As measured, CsNiF3 (9L perovskite, BaRuO3 type, R-3m, hexagonal axes, 45 atoms per cell, metastable high-pressure form I) is found to have a unit cell volume of 731 Å³. As measured, PbCrBO4 (Pnma, Z = 4, powder X-ray diffraction) is found to have a unit cell volume of 337 Å³. As measured, Ba (bcc, Im-3m, 2 atoms per cell) is found to have a unit cell volume of 126 Å³. As measured, Ba5Re3NO18 (P63cm, 54 atoms per cell, diffraction) is found to have a unit cell volume of 817 Å³. PrBS3 (Pna21, Z = 4, 295 K, diffraction) was studied experimentally, and its unit cell volume equals 403 Å³. Na2Al22O34 (β-alumina, P63/mmc, Z = 1) was studied experimentally, and its unit cell volume equals 605 Å³. Fe (δ (bcc), Im-3m, 2 atoms per cell, high-temperature phase) was studied experimentally, and its unit cell volume equals 25 Å³. As measured, Re2NiH8O12 (P-1, 23 atoms per cell, diffraction) is found to have a unit cell volume of 270 Å³. As measured, AsI3 (R-3, hexagonal axes, 24 atoms per cell) is found to have a unit cell volume of 968 Å³. As measured, DyNiSn (Pnma, Z = 4, polycrystal, powder XRD) is found to have a unit cell volume of 242 Å³. BaTiSi3O9 (P-6c2, Z = 2, diffraction) was studied experimentally, and its unit cell volume equals 367 Å³. UGeS (PbFCl type, P4/nmm, Z = 2, X-ray powder diffraction) was studied experimentally, and its unit cell volume equals 122 Å³. BaCN2 (tetragonal, I4/mcm, Z = 4, single crystal, 302 K, single-crystal XRD) was studied experimentally, and its unit cell volume equals 261 Å³. CoSi (FeSi type (B20), P213, Z = 4) was studied experimentally, and its unit cell volume equals 88 Å³. Nd4CuTe5Cl3O15 (C2, Z = 4, 293 K, diffraction) was studied experimentally, and its unit cell volume equals 1890 Å³. MoSi2 (C11b, I4/mmm, 6 atoms per cell) was studied experimentally, and its unit cell volume equals 80 Å³. As measured, LaMg (Pm-3m, Z = 1, diffraction) is found to have a unit cell volume of 63 Å³. Hg2Br2 (tetragonal, I4/mmm, Z = 2, single crystal) was studied experimentally, and its unit cell volume equals 240 Å³. ZnTeH5CN (Pbca, Z = 8, 293 K, diffraction) was studied experimentally, and its unit cell volume equals 943 Å³. PH3O4 (P212121, Z = 8, 295 K, diffraction) was studied experimentally, and its unit cell volume equals 564 Å³. Si (cubic, Fd-3m, 8 atoms per cell) was studied experimentally, and its unit cell volume equals 159 Å³. As measured, Mn3IrN (Pm-3m, 5 atoms per cell, diffraction) is found to have a unit cell volume of 60 Å³. CaLi2Sn (Fm-3m, 16 atoms per cell, single crystal, X-ray diffraction) was studied experimentally, and its unit cell volume equals 334 Å³. BeCr2O4 (olivine-type orthorhombic, Pnma, Z = 4, 295 K, Pbnm setting, synchrotron X-ray powder diffraction) was studied experimentally, and its unit cell volume equals 253 Å³.